First-principles data

As measured, PbMoO4 (I41/a) has a volume of 14.88 Å³/atom (diffraction). When wulfenite (PbMoO4) (I41/a) is calculated with DFT-LDA, the atomic volume is 13.9 Å³ per atom.

We ran DFT (PBEsol) on MoWCSi (#156) and found that its ρ(300 K) is 20.3 μΩ cm.

When Al$_{8}$Ga$_{28}$N$_{36}$:(As–Mg) is calculated with VASP (PBE+U), the defect level (VBM = 0) is 1.123 eV, the log₁₀ C$_{p}$ is -10.7 cm³/s, the peak temperature in deep level transient spectroscopy is 609 K and the electron radiative capture coefficient is 0.642 10⁻¹³ cm³/s.

We ran the Hubbard-I limit (on PBEsol, with multiplets scaled to measurement) on EuSiP$_{2}$O$_{8}$ (#147) and found that its valence of the f ion in the Hubbard-I limit is 2.

We ran r2SCAN meta-GGA on AlMoN$_{2}$ (#156) and found that its basal-plane ρλ is 12.05 10⁻¹⁶ Ω m² and its ρ$_{0}$ × λ (∥ c) is 8.974 10⁻¹⁶ Ω m².

When NbTi$_{7}$C$_{4}$ (#160) is calculated with SevenNet-l3i5 (machine-learned potential), the formation energy from the elements is -0.68 eV/atom.

When PdSrBaTeO$_{6}$ (#82) is calculated with r2SCAN meta-GGA, the net magnetization is 0.00 Bohr magnetons per atom.

Experiment gives Pd (Fm-3m) a longitudinal speed of sound of 4540 m/s, or 4.54 km/s (fcc, 293 K), a transverse speed of sound of 1900 m/s (fcc) and a Debye temperature of 274 K (bulk value). When Pd (palladium) (#225) is calculated with EAM (force field), the longitudinal wave velocity of the polycrystalline aggregate is 4.659 km/s, the speed of sound (shear waves, polycrystal) is 2.028 km/s and the θ$_{D}$ from elastic constants is 278.2 K.

In the lab, SnPt2Gd (P63/mmc) shows a volume of 20.15 Å³/atom (diffraction). When SnPt$_{2}$Gd (#194) is calculated with r2SCAN meta-GGA, the atomic volume is 20.5 Å³ per atom.

When NiBO$_{3}$ (#15) is calculated with r2SCAN+rVV10, the ρ is 5.08 g cm⁻³, the E$_{compound}$ − E$_{competing}$ phases is 50 meV/atom, the crystal binding energy relative to isolated atoms is 5.75 eV/atom and the density of states at the Fermi level is 0.26 per eV per atom.

When scheelite-type ZnCaF$_{4}$ is calculated with HSE06 hybrid DFT, the formation energy from the elements is -3.28 eV/atom.

We ran r2SCAN meta-GGA on BaB$_{2}$O$_{3}$F$_{2}$ (#150) and found that its ε(0) is 18.5.